Calculated properties

formula, symmetry, system, expt., functional, remark, result
Hf3Fe4Ge4, Immm, -, -, r2SCAN, -, iron electric field gradient (V_zz) -2.97 ×10²¹ V/m²; EFG asymmetry parameter η at the Fe site 0.02
gamma′-GaSe, -, -, -, HSE06 with spin–orbit coupling, -, Seebeck coefficient along a at zero doping and T = 900 K -820 μV K⁻¹; intrinsic Seebeck coefficient along the c axis at 900 K 270 μV K⁻¹
Cu2ZnGeTe3S, "Cm, No. 8", "S monovacancy (VS), in the growth that favours it most", -, r2SCAN+rVV10 with HSE06 band edges, -, energy of defect formation with the Fermi level at the gap centre 1.50 eV
Y2Mg3Ru2, "C2/m, No. 12", -, -, r2SCAN, -, R at λ = 450 nm 58 %; R at λ = 550 nm 55 %; R at λ = 633 nm 58 %; R at λ = 650 nm 58 %
BaLaNiRuO6, I-4, -, -, HSE06, -, computed widest DOS gap near the Fermi level E_F 2.219 eV; computed E_gap (HOMO-LUMO) 2.219 eV; maximum local spin moment 1.847 Bohr magnetons
NiCu4Au3, "I4/mmm, No. 139", -, -, r2SCAN, -, occupation n_3d per Ni atom 9.0; band center ε_3d − E_F of occupied Ni states -1.12 eV; occupation n_3d per Cu atom 9.8; band center ε_3d − E_F of occupied Cu states -2.54 eV; occupation n_5d per Au atom 9.7; band center ε_5d − E_F of occupied Au states -5.00 eV
CsPd2F5, Imma, at 300 K, -, r2SCAN, -, third-order anharmonic force in classically sampled thermal configurations as a percent of the harmonic force 23; 4ph percentage of the scattering rate of heat-carrying modes 21; percent of lattice heat conduction due to interband phonon tunneling 24
Sr2Ca2Bi2Se, "I4/mmm, No. 139", -, -, r2SCAN+rVV10, has imaginary modes, most negative phonon frequency -60 cm⁻¹; phonon cut-off frequency ν_max 358 cm⁻¹; maximum ω_LO(Γ) 358 cm⁻¹
Mg3NSb, Pm-3m, at 10 GPa, "Mg3NSb (Pm-3m): smallest direct gap 1.3 eV (film, 295 K, optical absorption onset)", WC, -, computed band gap 0.92 eV
Cs3KNp2Te6, "C2/m, No. 12", -, -, r2SCAN+rVV10, -, n-type DOS effective mass 11 m_e; effective density of states at the conduction band edge at 300 K 9.1e+20 cm^-3; energy difference from the first conduction band to the next with the same spin 0.00 eV; effective mass of holes 3.3 m_e; density of states effective mass of holes 2.4 m_e; effective density of states in the valence band at 300 K 9.3e+19 cm^-3
V6Cr5Ga, "Immm, No. 71", -, -, r2SCAN, -, V 3d partial density of states at the Fermi level per eV per V atom 1.01; Cr 3d partial density of states at the Fermi level per eV per Cr atom 0.54; Ga 4s partial density of states at the Fermi level per eV per Ga atom 0.046; Ga 4p partial density of states at the Fermi level per eV per Ga atom 0.28
MgLaScIn, "F-43m, No. 216", -, -, HSE06, -, min. optical phonon freq. at Γ (imag. as negative) 124.9 cm⁻¹
Hg2ZnSeTe2, Cm, -, -, r2SCAN+rVV10, -, ΔE_f -0.32 eV/atom
Li5N, "Pmmm, No. 47", -, -, r2SCAN, -, V/N 14.4 Å3/atom
Na2PdS2, Cmc21, -, -, SevenNet-l3i5 (machine-learned potential), -, B_0 36 GPa
CaY2Pd, "P4/mmm, No. 123", -, -, r2SCAN, -, plasma energy ħω_p 3.96 eV; Fermi velocity v_F (rms) 4.47 ×10⁵ m/s; electrical resistivity times electron MFP 15.2 ×10⁻¹⁶ Ω m²; lowest Drude plasma frequency 3.70 eV; maximum plasma frequency 4.44 eV; resistivity × MFP along the best axis 12.9 ×10⁻¹⁶ Ω m²
PCl3, Pnma, -, -, r2SCAN with spin–orbit coupling, -, energy separation of the spin-split valence bands 0.00 meV; valence-band linear Rashba/Dresselhaus spin-splitting coefficient 0.00 eV Å; conduction-electron spin splitting 0.00 meV; spin-splitting coefficient α for conduction electrons 0.00 eV Å
Bi3ScS6, P21/m, temperature: 300, -, Boltzmann equation in r2SCAN+rVV10, relaxed again to an a axis 11% shorter than its try's, "directionally averaged lattice thermal conductivity κ_L at 300 K from the r2SCAN phonon BTE 1.22 W/m·K; 300 K lattice thermal conductivity (LTC) in the lowest-κ direction from r2SCAN Boltzmann transport calculations 0.62 W/m·K; lattice thermal conductivity anisotropy ratio κ_max/κ_min at 300 K (BTE, r2SCAN) 3.16; r2SCAN Boltzmann-equation mean phonon linewidth relative to frequency at 300 K 3.74 %; relative coherence contribution to the lattice thermal conductivity at 300 K (BTE, r2SCAN) 23.91 %"
Cu2HgSiSe2S2, "C2, No. 5", -, -, r2SCAN, -, stiffness matrix element C44 39.9 GPa; stiffness matrix element C55 23.5 GPa; stiffness matrix element C66 38.4 GPa; stiffness matrix element C15 -11.7 GPa; stiffness matrix element C25 -0.2 GPa; stiffness matrix element C35 6.6 GPa
Hf2GaSb3, "P-4m2, No. 115", at 4.5 GPa, -, PET-MAD-S 1.6 (machine-learned potential), -, min. optical phonon freq. at Γ (imag. as negative) 73.22 cm⁻¹
Cu2ZnGeSe4, "I-4, No. 82", at 300 K, Cu2ZnGeSe4 (phase not stated): thermal conductivity 3.21 W/(m K) (300 K), r2SCAN, -, κ_L along a 6.4 W/m·K; b-axis lattice thermal conductivity 6.4 W/m·K; phonon thermal conductivity parallel to c 6.5 W/m·K
LaCu2Zn, "R3m, No. 160", -, -, r2SCAN, -, occupation n_3d per Zn atom 9.9; band center ε_3d − E_F of occupied Zn states -7.49 eV
Bi2S2Se, "Pnnm, No. 58", -, -, PET-OMAD-S+D3(BJ) (machine-learned potential), -, Hill-averaged shear modulus G_H 15.15 GPa; Hill-averaged Young's modulus 39.58 GPa; ν_H 0.306; polycrystalline longitudinal sound velocity 2.832 km/s; transverse wave speed c_T in a polycrystalline solid 1.497 km/s; Debye characteristic temperature from elastic data 164.9 K
alpha-quartz-type FePO4, -, -, -, r2SCAN+U, without LO-TO splitting, highest optical phonon frequency at Γ 1161 cm⁻¹
ScVO4, "Cmcm, No. 63", substitutional Zr on the Sc site (Zr_Sc), -, r2SCAN with HSE06 band edges, further charges may be stable, full width at half maximum of the emission band at 300 K for hole capture at charge 0 0.74 eV
ZrRu5Si4, "P4/mmm, No. 123", -, -, LDA, -, electronic density of states near the Fermi level (within about 0.2 eV) 0.397 states/eV per atom
Li4La3Ge4, "Immm, No. 71", -, -, r2SCAN, -, color coordinate L* 72; redness (a*) 2; CIE 1976 b* coordinate -5; C*_ab 5
RbTlGeSeS2, "C2/m, No. 12", -, -, r2SCAN+rVV10, -, d_NN(Ge–S) 2.18 Å; d_NN(Ge–Se) 2.30 Å; d_NN(Tl–S) 2.98 Å; d_NN(Rb–S) 3.37 Å
beta-InSe, -, -, density 5.55 g/cm³ (hexagonal), r2SCAN+rVV10, -, ρ_calc 5.44 g/cc; energy relative to competing phases -41 meV atom⁻¹; cohesive energy 3.33 eV/atom
SrIr3Ge2, "P6/mmm, No. 191", -, -, r2SCAN, -, imaginary part of the interband dielectric function at 0.5 eV 34; imaginary part of the interband dielectric function at 0.75 eV 33; imaginary part of the interband dielectric function at 1 eV 30; imaginary part of the interband dielectric function at 1.25 eV 25; imaginary part of the interband dielectric function at 1.5 eV 16; imaginary part of the interband dielectric function at 2 eV 13
epsilon-FeSi, -, -3% biaxial strain in the (110) plane, "unstrained FeSi (B20, P213): band gap 0.05 eV (at low temperature, approximate)", LDA, doubtful: the gap is so narrow that the bands may be crossed or inverted, computed band gap 0.04 eV
C30H28Cu2N6O12, "P-1, No. 2", -, -, r2SCAN+rVV10, -, Néel point 1.6 K; magnetic transition temperature from mean-field theory (MFT) 5.5 K; paramagnetic Curie–Weiss temperature -5.8 K; bandwidth of spin-wave excitations 2.5 meV; spin-wave velocity v_sw (maximum) 1.5 km/s; slowest magnon speed 0.44 km/s